{"compound": "Mn2PdO4 (manganese palladium oxide)", "space_group": "P21/c, No. 14", "method": "r2SCAN+rVV10", "volume [Å³ per atom]": 10.4}
{"compound": "WS2 grown at 900 °C with anion share 0.7, incorporating 50% WSe2 and 10^19.6 niobium atoms per cm³", "method": "VASP (PBEsol with hybrid band edges)", "log10 of the holes per cm³": 18.58, "supersaturation [eV]": -0.549}
{"compound": "CaCP2", "space_group": "R-3m, No. 166", "method": "r²SCAN", "theoretical band gap [eV]": 0.94}
{"compound": "ScBiPo3", "space_group": "C2/m, No. 12", "method": "r²SCAN", "volume [Å³ per atom]": 36.3}
{"compound": "CdSnO3", "space_group": "R32", "method": "SevenNet-l3i5+D3(BJ) (machine-learned potential)", "elastic constant C44 [GPa]": 44.53, "Poisson's ratio (Hill average)": 0.362, "longitudinal speed of sound in a polycrystal [km/s]": 5.401, "transverse speed of sound in a polycrystal [km/s]": 2.510, "elastic Debye temperature [K]": 355.6, "expt.": "CdSnO3 (perovskite structure, Pnma): longitudinal speed of sound 6.33 km/s (polycrystal), transverse speed of sound 3.38 km/s (polycrystal)"}
{"compound": "HfSnO3 (hafnium tin oxide)", "space_group": "R3m, No. 160", "method": "r²SCAN", "magnetic moment [μB per atom]": 0.00}
{"compound": "AuAlS3 (gold aluminum sulfide)", "space_group": "Cc, No. 9", "system": "(010) face, 16.9 Å film", "method": "PBEsol", "surface ionization energy [eV]": 6.02}
{"compound": "wurtzite BeSe", "space_group": "P63mc", "method": "r²SCAN", "density [g/cm³]": 4.24, "energy above competing phases [meV/atom]": 7, "cohesive energy [eV/atom]": 4.09, "expt.": "BeSe (F-43m): cohesive energy 725 kJ/mol (heats of formation); BeSe (sphalerite, F-43m): density 4.315 g/cm³"}
{"compound": "HfNb2N3 (hafnium niobium nitride)", "space_group": "I4/mmm, No. 139", "method": "r²SCAN", "volume [Å³ per atom]": 11.1}
{"compound": "Na2SrMgV2O8", "space_group": "P-3m1, No. 164", "method": "r²SCAN", "electronic permittivity by r2SCAN": 3.22}
{"compound": "Hf3Co3Ga3H2 (hafnium cobalt gallium hydride)", "space_group": "P-62m, No. 189", "method": "r²SCAN", "largest atomic moment [μB]": 0.92, "magnetisation [T]": 0.06, "size of the spin polarisation at Fermi level [%]": 21, "lead of parallel spins over the best other order [meV per magnetic atom]": 6}
{"compound": "NbTc intermetallic", "space_group": "Pm-3m, No. 221", "method": "r²SCAN", "resistivity at 300 K of a square wire 8 nm wide in r2SCAN [μΩ cm]": 18.8}
{"compound": "Zr2BC2", "space_group": "I4/mmm, No. 139", "method": "r²SCAN", "density [g/cm³]": 5.99, "energy above competing phases [meV/atom]": 204, "cohesive energy [eV/atom]": 7.28, "states at Fermi level [per eV per atom]": 0.37}
{"compound": "La2IrSi2 (lanthanum iridium silicide)", "space_group": "Fdd2, No. 43", "method": "PBE", "magnetic moment [μB per atom]": 0.00}
{"compound": "Hf2N2ICl", "space_group": "P21/m, No. 11", "method": "r2SCAN+D4", "formation energy [eV per atom]": -1.92}
{"compound": "TiSiC2", "space_group": "P3m1", "method": "LDA", "lowest optical phonon at the zone centre (negative if imaginary) [cm⁻¹]": 206.4}
{"compound": "BaTaS3", "space_group": "P63/mmc", "method": "r²SCAN", "least plasma energy over polarisations [eV]": 1.60, "share of sunlight that a flat surface absorbs [%]": 70, "plasmonic quality −ε1/ε2 at 633 nm": 0.00, "reflectance at 633 nm [%]": 25, "transmittance of daylight through a film 10 nm thick [%]": 57}
{"compound": "K2Po", "space_group": "Fm-3m", "method": "DD-r2SCANH with spin-orbit coupling", "excess of the least direct gap over the band gap by DD-r2SCANH [eV]": 0.04}
{"compound": "pyrochlore lutetium titanate", "method": "r²SCAN", "magnetic moment [μB per atom]": 0.00}
{"compound": "LiSiBO4", "space_group": "I-4, No. 82", "method": "r²SCAN", "magnetic moment [μB per atom]": 0.00}
{"compound": "potassium sodium niobate (KNaNb2O6)", "space_group": "R3, No. 146", "method": "r²SCAN", "volume [Å³ per atom]": 12.7}
{"compound": "Ca2SbI", "space_group": "Pnma, No. 62", "method": "r²SCAN", "volume [Å³ per atom]": 34.2}
{"compound": "TiIn7", "space_group": "Amm2", "method": "r²SCAN", "density [g/cm³]": 7.11, "cohesive energy [eV/atom]": 2.73, "states at Fermi level [per eV per atom]": 0.445}
{"compound": "dicobalt boride (Co2B)", "space_group": "I4/mcm, No. 140", "method": "PBE", "largest atomic moment [μB]": 1.08, "magnetisation [T]": 0.92, "size of the spin polarisation at Fermi level [%]": 47, "lead of parallel spins over the best other order [meV per magnetic atom]": 32, "expt.": "ordered moment 0.76 μB (tetragonal I4/mcm, for Co, magnetization), saturation moment per atom 0.507 μB (Al2Cu type, bulk magnetic measurements)"}
{"compound": "B6P", "space_group": "R-3m", "system": "+2.4% biaxial strain in the (0001) plane", "method": "vdW-DF-C09", "electron effective mass [electron masses]": 0.37}
{"compound": "Sm3FeSi2", "space_group": "Pnma", "method": "PBE", "lattice constant a [Å]": 11.69, "lattice constant b [Å]": 4.167, "lattice constant c [Å]": 11.38}
{"compound": "GaAl4P5 (gallium aluminum phosphide)", "space_group": "Cm, No. 8", "system": "neutral copper interstitial (Cu_i), 30-atom cell", "method": "PBE", "remark": "doubtful", "net spin moment of the cell [μB]": 0.233, "largest spin moment on one atom [μB]": 0.027}
{"compound": "CaScSi (calcium scandium silicide)", "space_group": "I4/mmm, No. 139", "method": "r²SCAN", "formation energy [eV per atom]": -0.58}
{"compound": "Ni7O8 (nickel oxide)", "space_group": "C2/m, No. 12", "method": "r2SCAN+U", "volume [Å³ per atom]": 9.5}
{"compound": "LiHSO4", "space_group": "P1", "method": "G0W0 with the Bethe-Salpeter equation (from r2SCAN)", "remark": "estimated for the indirect exciton, with the direct one at 8.33 eV", "theoretical optical gap by G0W0 and the Bethe-Salpeter equation [eV]": 8.18}
{"compound": "yttrium tantalate (YTaO4)", "space_group": "P-4m2, No. 115", "method": "PBEsol", "remark": "without LO-TO splitting", "highest zone-center phonon [cm⁻¹]": 670, "expt.": "YTaO4 (M fergusonite (monoclinic)): highest zone-centre phonon 825 cm⁻¹ (Raman-active modes only, Raman spectroscopy)"}
{"compound": "chalcopyrite TlAgSe2", "method": "r2SCAN+rVV10", "theoretical band gap [eV]": 0.00, "expt.": "TlAgSe2 (phase not stated): band gap 0.7 eV"}